DFT results

r²SCAN gives HgTe (P63/mmc) (at 4 GPa) an atomic volume of 32.2 Å^3/atom. Experimentally, HgTe (F-43m) at ambient pressure has a volume of 34.01 Å³/atom (diffraction). GGA-PBEsol predicts that HfTa3Rh4 intermetallic (Cm) (biaxial ε∥ = +0.8%, (001) plane) has an atomic volume of 16.1 Å^3/atom. LDA predicts that Mg2Cu intermetallic (Fddd) has an atomic volume of 16.8 Å^3/atom. In experiments on it, the volume is 18.22 Å³/atom (diffraction). r²SCAN predicts that TaPt3Cu intermetallic (C2/c) has an atomic volume of 15.0 Å^3/atom. r2SCANh predicts that BaWON2 (Pna21) has an atomic volume of 14.5 Å^3/atom. TM predicts that K3Sc3Te5Se (Cm) has an atomic volume of 30.7 Å^3/atom. MS0 gives hafnium zirconium rhodium antimonide (Hf3Zr3RhSb2) (P-62m) an atomic volume of 21.1 Å^3/atom. r2SCAN+SOC gives cubic Zr2C (Fd-3m) an atomic volume of 17.5 Å^3/atom.